First-principles data

NaGaS₂ (No. 122) was studied in r²SCAN, where its convex hull distance ΔE_hull equals 0.0 meV per atom, its E_coh equals 3.59 eV per atom and its theoretical density equals 2.86 g/cm^3.
Within r²SCAN, NbNiRhPt (No. 119) is found to have a theoretical bandgap energy of 0.00 eV.
half-Heusler TaIrSn was studied in GGA-PBEsol, where its lowest ω_opt(Γ) (< 0 if imaginary) equals 160.2 1/cm, its mean electronic dielectric constant ε∞ equals 18.49, its directionally averaged lattice thermal conductivity κL at 300 K equals 20.30 W/(m K), its average lattice thermal conductivity of the isotopically pure crystal at 300 K equals 20.69 W/(m K), its isotropically averaged refractive index n(λ → ∞) equals 4.300 and its birefringence (ne − no) equals 0.000.
A lutetium dopant on a scandium site (Lu_Sc) in ScCuGa₂ (No. 123) (1 in 8) was studied in r²SCAN, where its average DOS within approximately ±0.4 eV of the Fermi level equals 0.460 states/eV per atom.
InS (No. 58) (-2.4% biaxial strain in the (100) plane) was studied in GGA-PBEsol, where its cell volume per atom equals 23.2 Å3/atom. In the lab, unstrained InS (Pnnm) shows a volume of 23.29 Å³/atom (diffraction).
an InAs(111)A/GeSb₂Te₄(0001) junction was studied in r2SCAN+rVV10, where its work of separation equals 0.40 J/m² and its minimum distance across the interface d_min equals 3.17 Å.
Within r²SCAN, Mg₆Ir₂Cu (No. 164) is found to have an unscreened free-electron (Drude) plasma energy of 4.77 eV, a minimum unscreened plasma energy over polarizations of 4.31 eV, a lowest plasmon excitation energy of 13.88 eV, a localized surface plasmon resonance quality factor −ε1/ε2 at 633 nm of 0.25, a solar absorptance αs (opaque) of 36 % and a daylight transmission at 10 nm thickness of 29 %.
P₄O₇Se (No. 2) was studied in r2SCAN+rVV10, where its shortest P–O distance equals 1.45 Å and its shortest P–Se distance equals 2.03 Å.
NaMn(CO₃)₂ (No. 2) was studied in HSE, where its magnitude of the largest Mn magnetic moment within atomic spheres equals 3.40 μ_B.
Pb₂AtBr₃ (No. 156) was studied in r2SCAN+rVV10, where its convex hull distance ΔE_hull equals 34 meV per atom, its theoretical density equals 6.40 g/cm^3 and its formation energy per atom including spin-orbit coupling equals -0.790 eV per atom.
Sr2MgUO6 (P21/c) was studied in r²SCAN, where its cell volume per atom equals 13.8 Å3/atom.
Within vdW-DF-C09, BaN₂ (No. 139) is found to have a ρλ perpendicular to the c-axis of 14.36 10⁻¹⁶ Ω m² and a ρ × λ parallel to the c axis of 6.954 10⁻¹⁶ Ω m².
Within r2SCAN+rVV10, C₁₄H₁₅N₃O (No. 4) is found to have a zz component of the O electric-field-gradient tensor in its principal axis system of -12.2 ×10²¹ V/m², an oxygen electric field gradient (EFG) asymmetry parameter of 0.89, an O quadrupolar coupling magnitude of 7.54 MHz and an O NQR frequency ν_NQR (highest line) of 2.03 MHz.
Pb₄SnSe₂Te₃ (No. 160) was studied in HSE, where its E_form equals -0.48 eV per atom.
A random alloy of BaMo0.2Sn0.8(PO4)2 (C2/m) was studied in HSE, where its theoretical bandgap energy equals 2.12 eV.
a TaB₂(101̄1)/MgO(100) junction was studied in r2SCAN+rVV10 (remark: this method failed a lab check: work of separation), where its work of separation equals 0.964 J/m².